With r2SCAN+SOC, we obtain for Rb2MgCdF6 (Fm-3m, cubic) (+2.25% biaxial strain in the (001) plane) a cell volume per atom of 16 A^3/atom. With DFT-PBEsol, we obtain for TaAlGe (Cmcm, orthorhombic) a cell volume per atom of 16 A^3/atom. With DFT (LDA), we obtain for HfZr2S2Se4 (P3m1, trigonal) a cell volume per atom of 23 A^3/atom. Calculations on CrMn2Ni (Fm-3m, cubic) (+2.4% biaxial strain in the (001) plane) with DFT-PBEsol (remark: doubtful) yield a cell volume per atom of 11 A^3/atom. Calculations on Zr2MnRu (Fm-3m, cubic) with DFT-r2SCAN yield a cell volume per atom of 18 A^3/atom. With DFT-r2SCAN, we obtain for CaCu4Si3 (P4/mmm, tetragonal) a cell volume per atom of 15 A^3/atom. Calculations on IrSb16Si15Te48 (P1) with r2SCAN+rVV10 yield a cell volume per atom of 32 A^3/atom. Calculations on a random solid solution of (Ba0.75Sr0.25)2SiO4 (Pnma, orthorhombic) with DFT-r2SCAN yield a cell volume per atom of 16 A^3/atom. With vdW-DF-cx, we obtain for TiSe2 (R3m, rhombohedral) (at 0.5 GPa) a cell volume per atom of 21 A^3/atom. In the lab, TiSe2 (P-3m1) at ambient pressure shows a volume of 21.60 Å³/atom (diffraction). Calculations on MoMnNi2 (I4/mmm) with DFT-r2SCAN yield a cell volume per atom of 12 A^3/atom. Calculations on CdPSeS2 (C2/m, monoclinic) with PET-OMat-S+D3(BJ) (machine-learned potential) yield a cell volume per atom of 23 A^3/atom. Calculations on SrRh2Zn (R-3m, rhombohedral) with optPBE-vdW yield a cell volume per atom of 23 A^3/atom. Calculations on C11H17NO3 (P1, triclinic) with rVV10 yield a cell volume per atom of 8 A^3/atom. Experimentally, it has a volume of 8.79 Å³/atom (150 K, diffraction). With DFT-r2SCAN, we obtain for V3Ni4Ga2 (P-3m1) a cell volume per atom of 12 A^3/atom. Calculations on HfN (P6_3/mmc, hexagonal) with DFT-r2SCAN yield a cell volume per atom of 12 A^3/atom. In experiments on HfN (Fm-3m), the volume is 11.53 Å³/atom (diffraction). Calculations on C14H12N6S2 (P-1, triclinic) with r2SCAN+rVV10 yield a cell volume per atom of 10 A^3/atom. With SevenNet-0 (machine-learned potential), we obtain for Sr2Sc3InO8 (Cm, monoclinic) (+2.25% biaxial strain in the (100) plane) a cell volume per atom of 13 A^3/atom. Calculations on CrPSe2S2 (C2/m, monoclinic) with r2SCAN+rVV10 yield a cell volume per atom of 22 A^3/atom. Calculations on Hg3Mg5S7Se (P3m1, trigonal) with DFT-PBEsol yield a cell volume per atom of 24 A^3/atom. With PBEsol+D3(BJ), we obtain for ordered Ba0.25Sr0.75O (Cmmm, orthorhombic) a cell volume per atom of 17 A^3/atom. With DFT (LDA), we obtain for GeBiTe2Se (C2, monoclinic) (+1% biaxial strain in the (001) plane) a cell volume per atom of 30 A^3/atom. With DFT-r2SCAN, we obtain for LiAcPu2N4 (Cmcm, orthorhombic) a cell volume per atom of 15 A^3/atom. With r2SCAN+rVV10, we obtain for Na3CeNp2Te6 (C2/m, monoclinic) a cell volume per atom of 33 A^3/atom. With DFT-r2SCAN, we obtain for Cr2ZnGe (P2_1, monoclinic) (no spin) a cell volume per atom of 13 A^3/atom.